HSE06 gives trigonal HfNb₂Ti₃N₆ (space group P312) a V/N of 10.4 Å3/atom.

As measured, Sn3N4 (Fd-3m) has a bulk modulus of 149 GPa (γ, spinel, equation of state). r²SCAN predicts that spinel Sn₃N₄ (space group Fd-3m) has a bulk elastic modulus of 187 GPa.

HSE12s predicts that Sc3Zn4Si2 (space group P-62m) has a V/N of 16.8 Å3/atom.

r²SCAN predicts that neutral antisite S on the Ir sublattice in orthorhombic CuIrGeS₄ (space group Imma) (28-atom cell) has an average outward breathing displacement of the defect's nearest neighbours of 0.117 Å and a maximum displacement of a host atom from its unrelaxed position of 0.159 Å.

r²SCAN gives orthorhombic HfZrZn₂Ga (space group Amm2) an unscreened free-carrier plasma energy ħω_p of 3.42 eV, a lowest unscreened intraband plasma energy over electric-field directions of 3.12 eV, a lowest bulk plasmon energy of 16.04 eV, a fraction of incident sunlight absorbed by an opaque specimen of 45 %, a T_lum (film thickness 10 nm) of 25 % and a bandwidth of hyperbolic dispersion of 0.00 eV.

r2SCAN+U predicts that Sc2TiVO6 (space group R3) has an E(VB) − E(VB−1) in the spin channel of the valence-band maximum of 0.02 eV.

r2SCAN+rVV10 shifted to the HSE06 gap predicts that monoclinic ErCl₃ (space group C2/m) has a refractive index at 589 nm normal to the ab plane of 1.74, a refractive index along the a axis at 589 nm of 1.77 and a n_b(589 nm) of 1.77.

r²SCAN predicts that MgAu2Ga (space group Fm-3m) has a density of 11.91 g/cm3, an average distance from each atom to its closest neighbor of 2.806 Å, a cell length a of 6.480 Å and an average of the 8 shortest interatomic distances from the Au site of 2.806 Å.

Boltzmann equation in r2SCAN+U gives monoclinic Cu(BrO₃)₂ (space group P2₁) a r2SCAN+U average phonon linewidth-to-frequency ratio at 300 K of 8.9 %.

r2SCAN+rVV10 gives monoclinic InAlS₂ (space group Cc) a V/N of 24.6 Å3/atom.

r2SCAN+U gives trigonal Ac₃Ni₂MnO₉ (space group P-3m1) a m(Ni) of 1.44 μB and a m(Mn) of 2.81 μB.

r²SCAN predicts that tetragonal NdMn₂Si₂ (space group I4/mmm) has a bulk elastic modulus of 91 GPa.

r2SCAN+rVV10 predicts that KLaS4 (space group P4/nbm) has a conduction-band effective mass of 0.69 m_0.

r²SCAN predicts that TiRhPdGe (space group I-4m2) has a N_3d(E_F) of Ti in states/(eV·Ti atom) of 0.94, a N_4d(E_F) of Rh in states/(eV·Rh atom) of 0.76, a N_4d(E_F) of Pd in states/(eV·Pd atom) of 0.43, a N_4s(E_F) of Ge in states/(eV·Ge atom) of 0.018 and a N_4p(E_F) of Ge in states/(eV·Ge atom) of 0.41.

PET-MAD-S 1.6+D3(BJ) (machine-learned potential) gives GaBr2I (space group P-1) a softest optical mode frequency at q = 0 (negative if unstable) of 30.67 cm⁻¹.

r²SCAN gives orthorhombic Ca₆Co(CN₂)₂N₃ (space group P2₁2₁2) (at 600 K) a median speed of heat-carrying phonons along the lowest-κ direction of 2.1 km/s.

r2SCAN+rVV10 with HSE06 band edges gives a Te self-interstitial in monoclinic Zn₃Te₂Se (space group Cc) (remark: further charges may be stable) an E(0/2+) - E_VBM of 0.33 eV, an E_CBM - E(0/2+) of 1.89 eV, an E(−/0) - E_VBM of 2.19 eV and an E_CBM - E(−/0) of 0.03 eV.

r²SCAN predicts that Ca3LaSi8 (space group P-4m2) has a bulk elastic modulus of 70 GPa.

rev-vdW-DF2 predicts that B2 CaHg has a N(E) within ~0.2 eV of E_F of 0.608 states/eV per atom and an average Fermi velocity of 7.540 10⁵ m/s.

HSE06 gives tetragonal Ba₂CuAgN (space group P4/mmm) a second-order elastic constant C33 of 125.5 GPa, a second-order elastic constant C44 of 18.57 GPa, a Poisson's ratio from the Hill-averaged bulk and shear moduli of 0.281, a polycrystalline P-wave velocity of 3.626 km/s, a polycrystalline transverse sound velocity of 2.000 km/s and a Θ_D (elastic) of 226.7 K.

In the lab, Fe2Mo3O8 (P63mc) shows an ordered moment of 4.61 μB (hexagonal polar, for Fe, 1.7 K, neutron powder diffraction). AM05 gives kamiokite (Fe₂Mo₃O₈) a Fe spin moment of 3.23 μB and a Mo spin moment of 0.06 μB.

r²SCAN predicts that CaP3 (space group C2/m) has an E_above_hull of 16 meV/atom, a cohesive energy per atom of 3.80 eV per atom and a density of 2.71 g/cm3.

r²SCAN gives CaNiSi2 (space group P63/mmc) a λ_dip (reflectance) of 460 nm and a minimum reflectance of the dip of 36 %.

PET-MAD-S 1.6 (machine-learned potential) gives Zr substituting for Ti in TiRhCuSn (space group F-43m) (1 in 8) a substitution energy of -0.34 eV.

r2SCAN+rVV10 predicts that Si₀.₁₅Sb₀.₃Se₀.₅₅ glass (remark: a learned potential made the glass) has a harmonic phonon specific heat at 100 K of 0.201 J/(g K), a harmonic phonon specific heat at 150 K of 0.237 J/(g K), a harmonic phonon specific heat at 200 K of 0.257 J/(g K), a harmonic phonon specific heat at 250 K of 0.269 J/(g K), a harmonic phonon specific heat at 300 K of 0.276 J/(g K) and a harmonic phonon specific heat at 400 K of 0.284 J/(g K).

r2SCAN+rVV10 with HSE06 band edges predicts that a Co dopant on an In site in orthorhombic InAl₄Sb₅ (space group Imm2) has a FWHM at 300 K of the luminescence from hole capture by a centre of charge -2 of 0.19 eV.

PET-OMat-S (machine-learned potential) predicts that PbGeSi6 (space group Amm2) has a bulk elastic modulus of 69 GPa.

r2SCAN+U and HSE06 gives monoclinic NiTi(PO₄)₂ (space group P2₁/m) a highest polar longitudinal optical phonon frequency of 1308 cm⁻¹.

r²SCAN predicts that monoclinic Co₇Ir₃ (space group C2/m) has a mean atoms-in-molecules (AIM) basin volume for Co of 10.2 Å^3 and a mean atoms-in-molecules (AIM) basin volume for Ir of 16.8 Å^3.

r²SCAN predicts that monoclinic Zr₂PtCu (space group P2₁/m) has a stiffness coefficient c46 of 4.7 GPa.

r²SCAN gives YNiAl4Ge2 (space group R-3m) an a-axis plasma energy of 3.8 eV and a c-axis plasma frequency of 2.7 eV.

r²SCAN predicts that BaAu3Ga2 (space group Cmcm) has an unscreened free-carrier plasma energy ħω_p of 3.61 eV, a lowest unscreened intraband plasma energy over electric-field directions of 2.87 eV, a lowest bulk plasmon energy of 9.68 eV, a −ε′/ε″ (633 nm) of 0.17, a fraction of incident sunlight absorbed by an opaque specimen of 39 % and a T_lum (film thickness 10 nm) of 27 %.